Crystal, Space group, System, Functional, Result, lab value
triclinic AuScF6, P-1, -, "a learned potential, harmonic, at constant volume, on a structure that the potential relaxed and DFT didn't", harmonic heat capacity at 298 K by a learned potential 164.0 J/(mol K), -
rhombohedral MgCdGe2O6, R3, -, PBEsol, average ε∞ 4.113; αV/3 (300 K) 7.888 ×10⁻⁶ K⁻¹; heat-capacity-weighted average of the mode Grüneisen parameters at 300 K 1.312; Cp at 300 K 188.2 J/(mol K); S(298.15 K) 171.4 J/(mol K); mean long-wavelength refractive index 2.028, -
rhombohedral La3Ag3As4, R-3m, -, "PET-MAD, harmonic, on a structure that the potential relaxed and DFT didn't", "upper-to-lower edge frequency ratio of the lowest phonon band gap (machine-learning potential, 1 if no gap) 1; ZPE (MLIP) 20.3 meV/atom; harmonic lattice entropy at 298 K from ML force field phonons 439 J/(mol K)", -
tetragonal TiReH3, P4/nmm, element: H, "a learned potential, harmonic, on a structure that the potential relaxed and DFT didn't", "upper-to-lower edge frequency ratio of the lowest phonon band gap (machine-learning potential, 1 if no gap) 3.53; ZPE (MLIP) 157.8 meV/atom; harmonic lattice entropy at 298 K from ML force field phonons 62.0 J/(mol K); H-projected average phonon frequency ⟨ω⟩ (ML potential) 1284 1/cm; √⟨u²⟩ per Cartesian direction for H at T = 298 K (machine-learned force field) 0.123 Å", -
B1 potassium iodide (KI), -, at 3 gigapascals, PET-OMAD-S (machine-learned potential), αV/3 (300 K) 18.68 ×10⁻⁶ K⁻¹; heat-capacity-weighted average of the mode Grüneisen parameters at 300 K 1.325; Cp at 300 K 49.88 J/(mol K); S(298.15 K) 95.82 J/(mol K), "KI (Fm-3m) at ambient pressure: linear thermal expansion coefficient = 41.2 10⁻⁶/K (300 K), Grüneisen parameter = 1.47 (283 K), heat capacity = 52.9 J/(mol K) (298 K), standard entropy = 106.3 J/(mol K) (298.15 K, evaluated compilation)"
cubic ZrAg2Cd, Fm-3m, -, PET-OMAD-S (machine-learned potential), softest optical mode frequency at q = 0 (negative if unstable) 110.8 1/cm; αV/3 (300 K) 14.99 ×10⁻⁶ K⁻¹; heat-capacity-weighted average of the mode Grüneisen parameters at 300 K 2.247; Cp at 300 K 99.84 J/(mol K); S(298.15 K) 168.96 J/(mol K), -
trigonal Hf3PdPt2Sn3, P3m1, temperature: 300, "self-consistent phonons (a learned potential corrected by r²SCAN+rVV10, on DFT's structure as the potential relaxed it when warm)", SCPH phonon free energy at 300 K using a machine-learned potential corrected to r2SCAN -33.1 meV/atom; vibrational entropy at 300 K by SCPH in a potential corrected to r2SCAN 329.4 J/(mol K); temperature above which the structure is dynamically stable by SCPH with a machine-learning potential corrected to r2SCAN 0.0 K, -
B2 ScIr, -, -, "PBEsol, harmonic, at constant volume", PBEsol harmonic phonon heat capacity CV at 298 K 46.4 J/(mol K), -
orthorhombic Zr2TiMoGa2, Immm, -, "a learned potential, harmonic, at constant volume, on a structure that the potential relaxed and DFT didn't", harmonic heat capacity at 298 K by a learned potential 139.8 J/(mol K), -
rhombohedral RbK(IO3)2, R3, -, "r²SCAN+rVV10, harmonic, at constant volume", harmonic vibrational heat capacity at 298 K calculated with r2SCAN 203 J/(mol K), -
AlB2-type titanium diboride (TiB2), -, -, PET-OMAD-S (machine-learned potential), S(298.15 K) 28.047 J/(mol K), "standard entropy = 28.49 J/(mol K) (AlB2 type, 298 K)"
tetragonal Tl2MgSnTe4, I-42m, element: Tl, "PBEsol, harmonic", "ω_upper/ω_lower for the first phonon band gap (PBEsol, 1 if none) 1.09; PBEsol zero-point energy 17.0 meV/atom; S_vib (298 K, PBEsol) 416.8 J/(mol K); PBEsol thallium phonon band center 38 1/cm; PBEsol average force constant of thallium 20 N/m; DFT-PBEsol per-axis ⟨u²⟩^(1/2) of Tl at T = 0 K 0.0503 Å", -
rock-salt caesium fluoride (CsF), Fm-3m, -, PBE, αV/3 (300 K) 43.60 ×10⁻⁶ K⁻¹; heat-capacity-weighted average of the mode Grüneisen parameters at 300 K 1.928; Cp at 300 K 52.54 J/(mol K); S(298.15 K) 96.98 J/(mol K), "linear thermal expansion coefficient = 33.6 10⁻⁶/K (NaCl structure, 250 K), Grüneisen parameter = 1.49 (expansion), heat capacity = 51.1 J/(mol K) (298 K), standard entropy = 92.8 J/(mol K) (298.15 K, evaluated compilation)"
orthorhombic Ir2GeSi, Pmc21, -, "r²SCAN, harmonic", upper edge divided by lower edge of the lowest-frequency gap in the r2SCAN phonon spectrum (set to 1 without a gap) 1; zero-point vibrational energy (ZPVE) from the r2SCAN meta-GGA 35.0 meV/atom; DFT (r2SCAN) vibrational entropy at T = 298 K 131.2 J/(mol K), -
Sr7Ag3, P63mc, -, "PBEsol, quasi-harmonic to first order, at constant pressure, with the electrons' part, if any", Cp at 300 K (PBEsol) 257 J/(mol K), -
orthorhombic PbB2O4 (lead metaborate), Pbcn, -, "r²SCAN, quasi-harmonic to first order, at constant pressure, with the electrons' part, if any", Cp(300 K) from r2SCAN 109.2 J/(mol K), PbB2O4 (phase not stated): heat capacity = 26.5 cal/(mol K) (288 to 371 K)
orthorhombic VPd2, Immm, -, PET-OMAD-S (machine-learned potential), softest optical mode frequency at q = 0 (negative if unstable) 138.1 1/cm; αV/3 (300 K) 9.552 ×10⁻⁶ K⁻¹; heat-capacity-weighted average of the mode Grüneisen parameters at 300 K 2.161; Cp at 300 K 71.58 J/(mol K); S(298.15 K) 93.60 J/(mol K), -
orthorhombic Ti3P, Pnma, -, "PET-MAD, harmonic (on a structure that the potential relaxed and DFT didn't)", "upper-to-lower edge frequency ratio of the lowest phonon band gap (machine-learning potential, 1 if no gap) 1.04; ZPE (MLIP) 45.9 meV/atom; harmonic lattice entropy at 298 K from ML force field phonons 96.0 J/(mol K); harmonic heat capacity at 298 K by a learned potential 88.0 J/(mol K)", -
tetragonal CoNiBe3, I4mm, element: Ni, "r²SCAN, harmonic, at constant volume", harmonic vibrational heat capacity at 298 K calculated with r2SCAN 91.5 J/(mol K), -
monoclinic BaSb, C2/m, -, "r²SCAN+rVV10, harmonic, at constant volume", harmonic vibrational heat capacity at 298 K calculated with r2SCAN 49.2 J/(mol K), -
trigonal MoAlSi, P3212, -, "r²SCAN, quasi-harmonic to first order, at constant pressure, with the electrons' part, if any", Cp(300 K) from r2SCAN 66.0 J/(mol K), -
cubic LiCu2Al, Fm-3m, -, PET-OMAD-S (machine-learned potential), softest optical mode frequency at q = 0 (negative if unstable) 128.9 1/cm; αV/3 (300 K) 19.13 ×10⁻⁶ K⁻¹; heat-capacity-weighted average of the mode Grüneisen parameters at 300 K 1.755; Cp at 300 K 90.48 J/(mol K); S(298.15 K) 113.16 J/(mol K), -
NiCoFe2Se8, P2, -, PBEsol+DMFT at 600 K with a fixed double counting, "smaller of the magnetic-ion shares of the valence and conduction band edge states in DMFT, taken as 0 when no gap exists or a wide band sets it 0.0 %; electronic heat capacity coefficient by DMFT 40 mJ/(mol K²)", -
cubic TiTaOs2, Fm-3m, -, "PET-OMAD, quasi-harmonic to first order, at constant pressure (on a structure that the potential relaxed and DFT didn't)", constant-pressure heat capacity at 300 K from a machine-learning potential 95.6 J/(mol K), -
tetragonal RuNiAl2, P4/mmm, -, PBEsol, softest optical mode frequency at q = 0 (negative if unstable) 167.0 1/cm; αV/3 (300 K) 9.103 ×10⁻⁶ K⁻¹; α⊥c(300 K) 9.530 ×10⁻⁶ K⁻¹; linear expansion coefficient α∥c at 300 K 8.250 ×10⁻⁶ K⁻¹; heat-capacity-weighted average of the mode Grüneisen parameters at 300 K 1.773; Cp at 300 K 90.48 J/(mol K), -
monoclinic Cs2AgTaS4, C2, -, "PET-MAD, harmonic, at constant volume, on a structure that the potential relaxed and DFT didn't", harmonic heat capacity at 298 K by a learned potential 185.6 J/(mol K), -
tetragonal BaS3 (barium trisulfide), P-421m, -, PET-OMAD-S (machine-learned potential), softest optical mode frequency at q = 0 (negative if unstable) 74.01 1/cm; αV/3 (300 K) 21.85 ×10⁻⁶ K⁻¹; heat-capacity-weighted average of the mode Grüneisen parameters at 300 K 1.642; Cp at 300 K 94.32 J/(mol K); S(298.15 K) 136.16 J/(mol K), -
trigonal TiSi3C4, P3m1, -, PBEsol, S(298.15 K) 85.28 J/(mol K), -
tetragonal yttrium orthophosphate (YPO4), -, -, PBEsol, softest optical mode frequency at q = 0 (negative if unstable) 110.2 1/cm; αV/3 (300 K) 4.583 ×10⁻⁶ K⁻¹; α⊥c(300 K) 4.353 ×10⁻⁶ K⁻¹; linear expansion coefficient α∥c at 300 K 5.045 ×10⁻⁶ K⁻¹; heat-capacity-weighted average of the mode Grüneisen parameters at 300 K 0.838; Cp at 300 K 100.50 J/(mol K), "linear thermal expansion coefficient = 5.4 10⁻⁶/K (xenotime, high-temperature XRD), linear thermal expansion coefficient = 5.7 10⁻⁶/K (zircon, 298 to 1273 K, dilatometer), linear thermal expansion coefficient = 5.9 10⁻⁶/K (zircon, along c, 293 to 793 K, high-temperature XRD), heat capacity = 99.24 J/(mol K) (298.15 K, experimental value quoted from Gavrichev et al. 2010)"
hexagonal LiNbO2 (lithium niobite), P63/mmc, -, PET-OMAD-S (machine-learned potential), S(298.15 K) 60.44 J/(mol K), -
body-centered cubic tantalum metal (Ta), -, -, PET-OMAD-S (machine-learned potential), αV/3 (300 K) 7.743 ×10⁻⁶ K⁻¹; heat-capacity-weighted average of the mode Grüneisen parameters at 300 K 1.801; Cp at 300 K 24.64 J/(mol K); S(298.15 K) 43.13 J/(mol K), "linear thermal expansion coefficient = 6.5 10⁻⁶/K (at STP), Grüneisen parameter = 1.64 (300 K, thermodynamic value), heat capacity = 25 J/(mol K) (293 K, listed as c_v), standard entropy = 41.5 J/(mol K) (298 K)"
chalcopyrite copper aluminium diselenide (CuAlSe2), I-42d, -, PBEsol, αV/3 (300 K) 6.497 ×10⁻⁶ K⁻¹; heat-capacity-weighted average of the mode Grüneisen parameters at 300 K 0.794; Cp at 300 K 92.20 J/(mol K); S(298.15 K) 134.20 J/(mol K), -